We ran r²SCAN on HfO4ScTi2 (P2/m) (in the ScHfTi2N4 lattice) and found that its average nearest-neighbor distance is 2.162 Å and its mean O-site bond distance (CN = 6) is 2.187 Å.
We ran r²SCAN on Na3As (sodium arsenide) (P6_3/mmc) and found that its electric field gradient V_zz at As is 2.04 ×10²¹ V/m², its asymmetry parameter η of the As EFG tensor is 0.00, its modulus of the arsenic nuclear quadrupole coupling e²Qq/h is 15.3 MHz and its highest As NQR frequency is 7.66 MHz.
When BrClH2K4 (P2/m) is calculated with evGW0@r²SCAN, the calculated E_g^dir is 6.838 eV.
When CaLaO6SbSr (Pc) is calculated with r²SCAN, the formation energy per atom is -2.9 eV atom⁻¹.
When O2PtRb (Cmcm) is calculated with r²SCAN, the mean Bader effective charge Q_B of Rb is 0.87 e, the mean Bader effective charge Q_B of Pt is 1.04 e and the mean Bader effective charge Q_B of O is -0.96 e.
We ran GGA-PBE on hexagonal ReB2 (P63/mmc) and found that its isotropic shear modulus is 274 GPa, its E (polycrystalline average) is 647 GPa, its polycrystalline Poisson's ratio ν is 0.182, its C11 is 638 GPa, its C12 is 158 GPa and its C13 is 124 GPa. In the lab, it shows a shear modulus of 273 GPa (hexagonal ReB2 type, 295 K, resonant ultrasound spectroscopy), a Young's modulus of 712 GPa, a Poisson's ratio of 0.21 (hexagonal ReB2 type, 295 K, resonant ultrasound spectroscopy), a C11 of 674 GPa (hexagonal ReB2 type, 295 K, resonant ultrasound spectroscopy), a C12 of 192 GPa (hexagonal ReB2 type, 295 K, resonant ultrasound spectroscopy) and a C13 of 185 GPa (295 K, resonant ultrasound spectroscopy).
We ran derived from AMSET without the carriers' screening of phonons (r²SCAN's bands fitted to HSE06's, with spin-orbit coupling), and from the phonons' Boltzmann equation (r²SCAN) on BiO3Zn (R3) and found that its ZT_max (p-type, T = 600 K, κ_ph scaled from 300 K) is 0.156.
When BC2Hf4 (Cmcm) is calculated with r²SCAN, the interband ε_2 at 0.5 eV is 51, the interband ε_2 at 0.75 eV is 36, the interband ε_2 at 1 eV is 22, the interband ε_2 at 1.25 eV is 17, the interband ε_2 at 1.5 eV is 14 and the interband ε_2 at 2 eV is 17.